{"formula": "CoLiMnO4", "sg": "P4_122", "xc": "r2SCAN+U", "enthalpy of formation [eV/atom]": -1.82}
{"formula": "PbMnF6", "sg": "Fm-3m", "xc": "r2SCAN+U", "crystallographic density Dx [g cm⁻³]": 4.39}
{"formula": "GaIn2MnO6", "sg": "P-6m2", "case": "double counting: following, kelvin: 600", "xc": "PBEsol+DMFT at 600 K, paramagnetic", "DMFT band gap in the paramagnetic phase [eV]": 0.9, "max. local √⟨m_z²⟩ (DMFT) [Bohr magnetons]": 3.92}
{"formula": "CdGe2O5", "sg": "P-1", "xc": "r2SCAN", "conduction-band effective mass [m_e]": 0.27}
{"formula": "CGe", "case": "sheet, parallel bilayer, C-on-Ge stacking", "xc": "LDA", "bilayer E_bind per unit area [J/m2]": 0.237}
{"formula": "B4Si2Zr3", "sg": "Cmmm", "xc": "PBE", "crystallographic density Dx [g cm⁻³]": 5.65, "decomposition energy (negative if stable) [meV/atom]": 267, "cohesion energy [eV/atom]": 6.49, "N(EF) [per eV per atom]": 0.37}
{"formula": "AlSiY", "sg": "P-62m", "xc": "r2SCAN", "crystallographic density Dx [g cm⁻³]": 4.09, "decomposition energy (negative if stable) [meV/atom]": 81, "cohesion energy [eV/atom]": 4.71, "N(EF) [per eV per atom]": 0.25}
{"formula": "AlTa", "sg": "P-3m1", "xc": "SevenNet-l3i5 (machine-learned potential)", "volume [Å^3/atom]": 17.4}
{"formula": "LiNO3", "sg": "R-3c", "case": "ε_biax = +0.8% in the (0001) plane", "xc": "PET-OMAD-S (machine-learned potential)", "strain energy [meV/atom]": 0.478, "mean in-plane normal stress in the tension-positive convention [GPa]": 0.982}
{"formula": "AsHSi", "sg": "R3c", "xc": "r2SCAN+rVV10", "enthalpy of formation [eV/atom]": 0.02}
{"formula": "ordered Cd0.5Zn0.5O", "sg": "P3m1", "case": "F_O (next to 4 Zn), sublattice concentration 1/16", "xc": "SevenNet-0 (machine-learned potential)", "ΔE_sub [eV]": -0.84}
{"formula": "B20-type GeRh", "xc": "r2SCAN", "enthalpy of formation [eV/atom]": -0.49, "experimental value": "GeRh (Pnma): formation enthalpy = -110 kJ/mol (by direct synthesis calorimetry)"}
{"formula": "marcasite FeS2", "sg": "Pnnm", "case": "uniaxial strain ∥ [001]: -1.5%", "xc": "HSE06", "calculated VBM–CBM gap [eV]": 2.05}
{"formula": "β-MnO2", "sg": "P4_2/mnm", "case": "under +6.75% shear between [100] and [001]", "xc": "SCAN", "largest on-site spin moment [Bohr magnetons]": 2.588, "experimental value": "unstrained MnO2 (P42/mnm): ordered moment = 2.34 μB (for Mn)"}
{"formula": "SrAc2S4", "sg": "I-42d", "xc": "HSE06", "calculated direct band gap [eV]": 3.46}
{"formula": "Ag2F8GeHg", "sg": "P2/m", "xc": "the Bethe-Salpeter equation (on r2SCAN's bands)", "lowest singlet exciton binding energy from the Bethe–Salpeter equation [eV]": 1.047, "splitting between the lowest singlet and the lowest bright exciton [meV]": 345, "total oscillator strength of the lowest bright exciton [per nm³]": 0.12, "lowest bright exciton oscillator strength for optimally polarised light [per nm³]": 0.4, "ΔEST [meV]": 134.4}
{"formula": "GeInTe3", "sg": "R-3", "case": "temperature: 300", "xc": "r2SCAN+rVV10", "κ_lat along the highest-conductivity axis (T = 300 K, r2SCAN+rVV10) [W/mK]": 2.3, "Tr(κL)/3 of the isotopically pure material at room temperature (BTE, r2SCAN functional) [W/mK]": 1.78, "proportion of heat-carrying phonon scattering due to four-phonon interactions in an r2SCAN BTE calculation at room temperature [%]": 6, "phonon mean free path at which the normalized cumulative κL reaches 0.5 (BTE with r2SCAN, T = 300 K) [nm]": 37.7}
{"formula": "ordered AlSb0.75As0.25", "sg": "P-43m", "xc": "PBEsol", "remark": "doubtful", "mean electronic dielectric constant ε∞": 11.78, "mean long-wavelength refractive index": 3.432}
{"formula": "GeSi5W3 (001) surface", "sg": "C2", "case": "19.9 Å thick layer", "xc": "PBEsol", "γ_surf [J/m2]": 2.16}
{"formula": "trigonal LiNbO3", "case": "at p = 8 GPa", "xc": "PBE", "volume [Å^3/atom]": 10.2, "experimental value": "LiNbO3 (R3c) at ambient pressure: volume = 10.62 Å³/atom (diffraction)"}
{"formula": "Li9Sm3Tl4", "sg": "C2", "xc": "the learned potential PET-OMat, at its own relaxed structure and not DFT's", "volume after relaxation with a machine learning potential [Å^3/atom]": 21.81, "E_f (MLIP energies, MLIP-relaxed geometries) [eV/atom]": -0.221, "ML-potential decomposition energy (negative if stable, all structures relaxed with the same potential) [meV/atom]": 35}
{"formula": "Cr3SnN", "sg": "Pm-3m", "xc": "PBE", "crystallographic density Dx [g cm⁻³]": 7.74, "decomposition energy (negative if stable) [meV/atom]": 105, "cohesion energy [eV/atom]": 4.29, "N(EF) [per eV per atom]": 0.96}
{"formula": "β-CoGa", "xc": "PBEsol", "elastic modulus C44 [GPa]": 123.3, "Poisson's ratio (Hill)": 0.334, "longitudinal wave speed cL in a polycrystal [km/s]": 5.695, "polycrystalline transverse sound velocity [km/s]": 2.841, "ΘD (elastic) [K]": 421.0}
{"formula": "CdH6IrNa", "sg": "F-43m", "xc": "r2SCAN", "volume [Å^3/atom]": 9.3}
{"formula": "SrPdBi", "sg": "P63/mmc", "xc": "r2SCAN", "volume [Å^3/atom]": 28.9}
{"formula": "O12Si5Ti", "sg": "P1", "xc": "r2SCAN", "crystallographic density Dx [g cm⁻³]": 2.05, "decomposition energy (negative if stable) [meV/atom]": 39, "cohesion energy [eV/atom]": 6.48}
{"formula": "hcp Ag", "sg": "P63/mmc", "xc": "PBEsol", "remark": "without LO-TO splitting", "highest phonon wavenumber at q = 0 (without LO–TO splitting) [cm-1]": 178}
{"formula": "ordered Ta0.5Nb0.5P4", "sg": "C2", "xc": "a learned potential, Reuss's bound at 300 K, on a structure that the potential relaxed and DFT didn't", "bulk modulus in the Reuss approximation at room temperature computed with a machine-learned force field [GPa]": 130.1}
{"formula": "AuF4Na", "sg": "I4/mcm", "xc": "r2SCAN", "crystallographic density Dx [g cm⁻³]": 5.98, "decomposition energy (negative if stable) [meV/atom]": -98, "cohesion energy [eV/atom]": 3.25, "experimental value": "density = 5.88 g/cm³ (KBrF4 type, powder, X-ray density)"}
{"formula": "BeC4ScTi2", "sg": "Immm", "xc": "r2SCAN", "modulus of rigidity [GPa]": 163, "Young's modulus [GPa]": 390}
{"formula": "ordered ScSb0.25P0.75", "sg": "Pm-3m", "xc": "PBEsol", "incompressibility [GPa]": 93}
{"formula": "orthorhombic O7Pb2Sb2", "sg": "Ima2", "xc": "r2SCAN", "net magnetic moment μ [μB/atom]": 0.00}